Calculated properties

r2SCAN run on monoclinic Cu₅Ni (C2/m, monoclinic) finished: volume = 11.2 Å³/atom
MACE-MPA-0 (machine-learned potential) run on tetragonal Ru₃V₂Y (P4/mmm, tetragonal) finished: volume = 15.8 Å³/atom
PBEsol run on hexagonal PbSn₂Ti₃Zr₃ (P6̄2m, hexagonal) finished: volume = 20.5 Å³/atom
r2SCAN run on Y8C3Se3S (R-3m) finished: volume = 21.4 Å³/atom
r2SCAN+rVV10 run on orthorhombic Mg₂(CH₂O₂N)(BO₃) (Ama2, orthorhombic) finished: volume = 13.1 Å³/atom
r2SCAN run on NaCl-type PuP finished: volume = 23.4 Å³/atom [measured: volume 22.71 Å³/atom (diffraction)]
r2SCAN run on ZnTiNb2O8 (Cm) finished: volume = 11.2 Å³/atom
PBEsol run on tetragonal CoO (P4₂/mmc, tetragonal) finished: volume = 9.2 Å³/atom [measured: CoO (Fm-3m): volume 9.68 Å³/atom (diffraction)]
r2SCAN run on trigonal Fr₂SnN₆H₁₂ (P3̄, trigonal) finished: volume = 12.1 Å³/atom
HSE06+D3(BJ) run on rhombohedral AlSe (R3̄m, rhombohedral) finished: volume = 23.8 Å³/atom
PBEsol run on tetragonal Ga₂LaSb (P4/mmm, tetragonal) finished: volume = 23.1 Å³/atom
r2SCAN+rVV10 run on rhombohedral CdBi₆Te₄ (R3̄m, rhombohedral) finished: volume = 33.7 Å³/atom
PBEsol run on rhombohedral Ga₂CaAs₂O₇ (R32, rhombohedral) finished: volume = 15.2 Å³/atom
HISS run on hexagonal NbYN₂ (P6₃/mmc, hexagonal), +1.5% isotropic strain within the (0001) plane finished: volume = 12.2 Å³/atom
PBEsol run on tetragonal Ag₄Si (P4̄2₁c, tetragonal) finished: volume = 16.7 Å³/atom
r2SCAN+rVV10 run on monoclinic PtY₂Se₄ (P2₁/c, monoclinic) finished: volume = 24.6 Å³/atom